Calculated properties

La$_{3}$LuCu$_{2}$O$_{8}$ (P4mm) by r²SCAN -> volume 13.7 Å³/atom
Ti3Au4Al2 (P-3m1) by r²SCAN -> volume 16.6 Å³/atom
TiPt$_{4}$ (I4/m) by PBEsol -> volume 14.9 Å³/atom
NiPTe (P3m1) by rVV10 -> volume 19.5 Å³/atom
Sc3NiPd2 (P-3m1) by r²SCAN -> volume 17.2 Å³/atom
indium monoxide (I4/mmm) by r²SCAN -> volume 18.2 Å³/atom
hexagonal Laves phase GdRu$_{2}$ by PBE+D3 -> volume 17.5 Å³/atom
AuCu3In2 (Amm2) by N12 -> volume 15.9 Å³/atom
Ni$_{3}$Zn (P4/mmm) by PBEsol -> volume 10.9 Å³/atom
Cs3Au2Br7 (I4/mmm) by r2SCAN+rVV10 -> volume 33.9 Å³/atom
Cu2CdSnS2Se2 (C2), +1.5% biaxial strain in the (001) plane by PET-OMAD-S (machine-learned potential) -> volume 22.5 Å³/atom
antimony phosphate (P2$_{1}$/m) by r2SCAN+rVV10 -> volume 13.4 Å³/atom
Y$_{4}$Hf$_{3}$O$_{12}$ (P$\bar{1}$) by r²SCAN -> volume 13.0 Å³/atom
LiAgZnSiSe4 (I-4) by PBEsol -> volume 22.7 Å³/atom
zinc blende indium antimonide (F$\bar{4}$3m), +3% biaxial strain in the (001) plane by WC -> volume 35.1 Å³/atom [measured: unstrained InSb (F-43m): volume = 33.98 Å³/atom (diffraction)]
ordered Ba$_{0.75}$Sr$_{0.25}$C$_{2}$ (C2) by PET-OMat-S (machine-learned potential) -> volume 22.7 Å³/atom